monoclinic KScH<sub>2</sub>As<sub>2</sub>O<sub>8</sub> (space group #15)
functional: HSE06 hybrid DFT
calculated E<sub>g</sub>^dir: 6.22 eV
calculated band gap in the presence of spin-orbit coupling: 6.15 eV

orthorhombic FeInF<sub>5</sub> (space group #71)
functional: HSE06 hybrid DFT
calculated E<sub>g</sub>^dir: 3.12 eV

Na2Be4(B2O5)(BO3)2 (space group P1)
functional: HSE06 hybrid DFT
calculated E<sub>g</sub>^dir: 6.83 eV

K2SnO3 (space group Pnma)
functional: HSE06 hybrid DFT
calculated E<sub>g</sub>^dir: 3.93 eV
calculated band gap in the presence of spin-orbit coupling: 3.93 eV

monoclinic BiTaO<sub>4</sub> (space group #8)
functional: r2SCAN meta-GGA
calculated E<sub>g</sub>^dir: 3.88 eV
calculated band gap in the presence of spin-orbit coupling: 3.06 eV
experiment: BiTaO4 (P-1): band gap 2.77 eV (powder, UV-visible diffuse reflectance)

monoclinic Ba<sub>2</sub>(C<sub>2</sub>O<sub>4</sub>)<sub>2</sub>·7H<sub>2</sub>O (space group #15)
functional: HSE06 hybrid DFT
calculated E<sub>g</sub>^dir: 5.44 eV
calculated band gap in the presence of spin-orbit coupling: 5.44 eV

orthorhombic ZnSi<sub>2</sub>PN<sub>5</sub> (space group #36)
functional: HSE06 hybrid DFT
calculated E<sub>g</sub>^dir: 4.12 eV

monoclinic Na<sub>2</sub>U<sub>3</sub>S<sub>8</sub> (space group #12)
functional: HSE06 hybrid DFT
calculated E<sub>g</sub>^dir: 0.35 eV

tetragonal KH<sub>4</sub>F<sub>5</sub> (space group #88)
functional: HSE06 hybrid DFT
calculated E<sub>g</sub>^dir: 9.97 eV
calculated band gap in the presence of spin-orbit coupling: 9.95 eV

SbO(AsO4) (space group C2/c)
functional: r2SCAN meta-GGA
calculated E<sub>g</sub>^dir: 2.87 eV
calculated band gap in the presence of spin-orbit coupling: 2.87 eV

cubic VMnFeGe (space group #216)
functional: HSE06 hybrid DFT
calculated E<sub>g</sub>^dir: 1.33 eV
calculated band gap in the presence of spin-orbit coupling: 0.74 eV
calculated minimum direct band gap with spin-orbit coupling: 1.31 eV

monoclinic Ca<sub>2</sub>Sn<sub>3</sub>O<sub>8</sub> (space group #12)
functional: r2SCAN meta-GGA
calculated E<sub>g</sub>^dir: 3.55 eV